Measured properties

TbTl3 (Pm-3m, Z = 1, diffraction) | measured | cell volume V 102.4 Å³, or 25.61 Å³ per atom
BaPd2P2 (CeMg2Si2 type, P4/mmm, Z = 1, powder) | measured | cell volume V 102.3 Å³, or 20.46 Å³ per atom
ZrW2O8 (cubic, P213, 44 atoms per cell, 2 K, high-resolution powder diffraction) | measured | cell volume V 773.6 Å³, or 17.58 Å³ per atom
NdCrGe3 (P63/mmc, Z = 2, 295 K, diffraction) | measured | cell volume V 185 Å³, or 18.50 Å³ per atom
LiMoPO6 (P21/c, 36 atoms per cell, 293 K, diffraction) | measured | cell volume V 448.8 Å³, or 12.47 Å³ per atom
NaAlH2CO5 (Imma, Z = 4, diffraction) | measured | cell volume V 393.5 Å³, or 9.84 Å³ per atom
Dy4Ga12Fe (Im-3m, Z = 2, 298 K, diffraction) | measured | cell volume V 621.7 Å³, or 18.29 Å³ per atom
LaPd2Si2 (ThCr2Si2-type tetragonal, I4/mmm, Z = 2, powder X-ray diffraction) | measured | cell volume V 181 Å³, or 18.10 Å³ per atom
Hf5Sb3Ni (Hf5Sn3Cu type, P63/mcm, Z = 2) | measured | cell volume V 355 Å³, or 19.72 Å³ per atom
NpAs (Fm-3m, Z = 4) | measured | cell volume V 198.2 Å³, or 24.77 Å³ per atom
PbZrO3 (cubic, Pm-3m, Z = 1, 573 K) | measured | cell volume V 71.47 Å³, or 14.29 Å³ per atom
C6H4O5N2 (P212121, 68 atoms per cell, 293 K, diffraction) | measured | cell volume V 722.1 Å³, or 10.62 Å³ per atom